PET-OMAD-S (machine-learned potential) gives CdHgZn3Se5 (Imm2) a K<sub>0</sub> of 57 GPa.

PBEsol predicts that Cd<sub>3</sub>Zn<sub>2</sub>Se<sub>2</sub>Te<sub>3</sub> (R3m, no. 160) has a K<sub>0</sub> of 49 GPa.

r2SCAN gives Cs<sub>2</sub>KLi<sub>2</sub>I<sub>5</sub> (Pnma, no. 62) a K<sub>0</sub> of 9 GPa.

PBEsol predicts that BaSr (Pm-3m, no. 221) has a K<sub>0</sub> of 11 GPa.

r2SCAN predicts that Zr<sub>4</sub>ZnP (P4/mcc, no. 124) has a K<sub>0</sub> of 121 GPa.

r2SCAN+rVV10 gives ZnInAlTeSe<sub>3</sub> (P1, no. 1) a K<sub>0</sub> of 41 GPa.

r2SCAN gives Ni3Sn-type LaAl<sub>3</sub> a K<sub>0</sub> of 65 GPa. As measured, it has a bulk modulus of 63 GPa (high-pressure equation of state).

r2SCAN gives CuAuGa (Ama2) a K<sub>0</sub> of 126 GPa.

r2SCAN predicts that Gd<sub>3</sub>YO<sub>6</sub> (R-3, no. 148) has a K<sub>0</sub> of 142 GPa.

r2SCAN predicts that Ni<sub>2</sub>Pt<sub>3</sub>Zn (P4/mmm, no. 123) has a K<sub>0</sub> of 213 GPa.

r2SCAN+rVV10 predicts that ScSb<sub>3</sub>Te<sub>6</sub> (R-3m, no. 166) has a K<sub>0</sub> of 30 GPa.

r2SCAN predicts that Zr<sub>2</sub>Fe<sub>3</sub>Al (P6<sub>3</sub>/mmc, no. 194) has a K<sub>0</sub> of 129 GPa.

r2SCAN gives PtAlSi (F-43m, no. 216) a K<sub>0</sub> of 166 GPa.

r2SCAN+rVV10 gives AgMg2InS4 (Cm) a K<sub>0</sub> of 56 GPa.

r2SCAN+U gives LuMoO4 (C2/c) a K<sub>0</sub> of 175 GPa.

r2SCAN+rVV10 predicts that SnTaS4 (C2/m) has a K<sub>0</sub> of 36 GPa.

r2SCAN gives TiV<sub>2</sub>P (Cmcm, no. 63) a K<sub>0</sub> of 187 GPa.

MACE-MPA-0 (machine-learned potential) predicts that Hf<sub>4</sub>NbMoC<sub>6</sub> (C2/m, no. 12) has a K<sub>0</sub> of 305 GPa.

r2SCAN gives Ca4MgZnIn2 (R-3m) a K<sub>0</sub> of 36 GPa.

PET-OMat-S (machine-learned potential) gives Cd<sub>2</sub>Sn<sub>2</sub>P<sub>3</sub>Sb (C2, no. 5) a K<sub>0</sub> of 48 GPa.

r2SCAN+U gives MnTiF<sub>6</sub> (R-3, no. 148) a K<sub>0</sub> of 13 GPa.

r2SCAN predicts that Mg<sub>2</sub>Pd<sub>8</sub>Pt<sub>3</sub> (P-1, no. 2) has a K<sub>0</sub> of 176 GPa.

r2SCAN predicts that Pt<sub>2</sub>CuAl<sub>4</sub> (I4/mmm, no. 139) (keeping the Co<sub>2</sub>CuAl<sub>4</sub> lattice) has a K<sub>0</sub> of 223 GPa.

r2SCAN+rVV10 gives C<sub>8</sub>H<sub>7</sub>O<sub>9</sub>Tb (P-1, no. 2) a K<sub>0</sub> of 41 GPa.

r2SCAN predicts that ScZr3Mn8 (Cm) has a K<sub>0</sub> of 74 GPa.

PBEsol predicts that Cd<sub>4</sub>HgTe<sub>5</sub> (Imm2, no. 44) has a K<sub>0</sub> of 41 GPa.

r2SCAN gives CaPt4Si2 (P42/mnm) a K<sub>0</sub> of 183 GPa.

PBEsol predicts that MgZn<sub>4</sub>O<sub>5</sub> (I4/m, no. 87) has a K<sub>0</sub> of 180 GPa.

r2SCAN+D4 predicts that ScTeI (Pmmn, no. 59) has a K<sub>0</sub> of 21 GPa.

r2SCAN+U predicts that Ag<sub>2</sub>CuMnO<sub>4</sub> (P2/m, no. 10) has a K<sub>0</sub> of 140 GPa.

PET-OMAD-S (machine-learned potential) predicts that Pb3CdSTe3 (R3m) has a K<sub>0</sub> of 46 GPa.

r2SCAN+rVV10 predicts that RhSbS (P2<sub>1</sub>3, no. 198) has a K<sub>0</sub> of 137 GPa.